DFT results

Crystal, Symmetry, System, Functional, Remark, Result, experiment
tetragonal Ti2CN, "P4/mmm, no. 123", -, r2SCAN meta-GGA, doubtful: it includes the strain energy of another functional's geometry, ΔE_mix vs. Fm-3m TiC and Fm-3m TiN -41.11 meV/atom, -
SbCuS2, P3m1, -, PET-MAD-S 1.6 (machine-learned potential), -, bulk modulus B 72 GPa, "SbCuS2 (Pnma): bulk modulus = 49 GPa (single crystal, synchrotron single-crystal XRD in neon)"
monoclinic Cs3LaI4Br2, "P2_1/c, no. 14", -, r2SCAN meta-GGA, -, electronic contribution to the dielectric constant 2.97, -
hexagonal NbFe6Au2Ge4, "P6/mmm, no. 191", -, r2SCAN meta-GGA, -, V/N 14.5 Å³ per atom, -
cubic TaAl, "Pm-3m, no. 221", -, DFT (PBE), -, V/N 16.8 Å³ per atom, -
trigonal RhTeI, "P3m1, no. 156", -, vdW-DF-cx, -, interlayer sliding barrier 1.36 meV Å⁻²; interlayer sliding barrier (at the harder gap if there are two) 3.37 meV Å⁻², -
hexagonal Sr8Ni8O23, "P6_3/mmc, no. 194", -, r2SCAN+U, -, V/N 12.2 Å³ per atom, -
trigonal Cs2GeV2O8, "P-3, no. 147", gap: G0W0, the Bethe-Salpeter equation (on r2SCAN's bands), -, "lowest singlet exciton binding energy from the Bethe–Salpeter equation 2.066 eV; splitting between the lowest singlet and the lowest bright exciton 112 meV; offset above S1 of the lowest singlet exciton that is not optically dark 112 meV; total oscillator strength density of the lowest-lying bright exciton 0.13 per nm³; f_osc (first bright exciton, optimal polarization) 0.2 per nm³; singlet–triplet energy gap ΔEST 375.2 meV", -
tetragonal sodium yttrium oxide (NaYO2), "I4_1/amd, no. 141", -, r2SCAN meta-GGA, -, density 4.42 g cm⁻³; atomisation energy per atom 5.77 eV per atom, -
cubic Gd3GaBr3, "Pm-3m, no. 221", -, r2SCAN meta-GGA, -, highest magnetic moment on any atom 7.08 μ_B; spontaneous magnetization 0.00 T; modulus of the electron spin polarization P(EF) 0.0 %; energy change from FM to the most stable non-FM ordering -32 meV per magnetic atom, -
hexagonal LaAuGa, "P6_3/mmc, no. 194", -, r2SCAN+D3(BJ)-ATM, -, N(E) within ~0.2 eV of EF 0.708 states/eV per atom; GH 38.90 GPa; Hill-averaged Young's modulus 100.7 GPa; ν (Hill average) 0.295; polycrystalline P-wave velocity 3.738 km/s; shear sound speed (polycrystalline) 2.016 km/s, -
tetragonal RbCr2Cl6, "I-4, no. 82", -, r2SCAN+U, -, highest magnetic moment on any atom 3.38 μ_B; spontaneous magnetization 0.37 T; energy change from FM to the most stable non-FM ordering 5 meV per magnetic atom, -
tetragonal CoNiSi2, "P4/mmm, no. 123", -, DFT (PBEsol), -, N(E) within ~0.2 eV of EF 0.530 states/eV per atom; average Fermi velocity 4.116 10⁵ m/s; direction-averaged Drude plasma frequency 5.420 eV; intraband plasma frequency ωp (E ∥ ab) 5.566 eV; free-carrier plasma energy in the c direction 5.114 eV; directionally averaged resistivity–mean free path product 8.883 10⁻¹⁶ Ω m², -
Ta2OsPtSn2, I-42d, -, r2SCAN+rVV10, -, V/N 19.9 Å³ per atom, -
tetragonal Ba2ZnN2, "I4/mmm, no. 139", -, PBE+SOC, doubtful: it includes the strain energy of another functional's geometry, ΔEf -0.65 eV per atom, -
tetragonal SrFeH8, "P4_2/nmc, no. 137", non-spin-polarized, DFT (PBE), -, V/N 8.3 Å³ per atom, -